When calomel (mercury(I) chloride) is calculated with HSE06, the theoretical lowest direct bandgap is 3.99 eV.

We ran PET-OMAD-S (machine-learned potential) on chalcopyrite AgInS2 (space group I-42d) and found that its cell volume per atom is 23.9 Å3/atom. Measurements on it find a volume of 24.16 Å³/atom (diffraction).

We ran r2SCAN+rVV10 on CuNH2 (space group P21/m) and found that its cell volume per atom is 9.7 Å3/atom.

When Na2GeSe2 (space group P21/m) is calculated with r2SCAN, the cell volume per atom is 27.4 Å3/atom.

We ran r2SCAN on SnZrCu2 (space group P63/mmc) and found that its cell volume per atom is 16.8 Å3/atom.

When Ni3Zn (space group Pm-3m) (transition: Curie) is calculated with PBE force theorem, Monte Carlo, the TC (magnetic force theorem) is 195 K.

We ran r2SCAN on ThSc2SrO6 (space group P4/nbm) and found that its cell volume per atom is 13.1 Å3/atom.

When Zn2CdMgO4 (space group Pm) is calculated with LDA, the me* is 0.17 m0.

When TcCoSr2O6 (space group P-1) is calculated with r2SCAN+U, the density ρ is 5.82 g/cm³, the ΔE vs. competing phases is -26 meV per atom and the N(EF) is 0.22 per eV per atom.

When Hg3SeTe2 (space group P3m1) is calculated with HSEsol, the theoretical band-gap energy is 0.00 eV.

When TiZr3O8 (space group C222) is calculated with PBE, the TiO2–ZrO2 mixing energy (I41/amd endmembers as reference) is 16.62 meV per atom.

We ran PBEsol on In3AlP4 (space group P-4m2) and found that its theoretical band-gap energy is 1.07 eV. As measured, In3AlP4 (alloy, P63mc) has a band gap of 2.05 eV (nanostructure, 300 K, cathodoluminescence).

We ran PBEsol on ZnMgSSe (space group P3m1) and found that its theoretical minimum vertical band gap is 1.629 eV.

We ran optB86b-vdW on AgLi (space group I41/amd) and found that its density ρ is 5.99 g/cm³, its ΔE vs. competing phases is -15 meV per atom and its N(EF) is 0.31 per eV per atom. Experimentally, AgLi (CsCl type, Pm-3m) has a density of 5.99 g/cm³.

When alpha-germanium telluride (space group R3m) (-1% isotropic strain within the (0001) plane) is calculated with PBEsol, the lowest optical phonon frequency at Γ (imaginary shown as negative) is 89.78 cm⁻¹.

We ran r2SCAN+rVV10 on lithium hydrogen sulfate (space group P1) and found that its exfoliation energy is 23.1 meV/Å^2.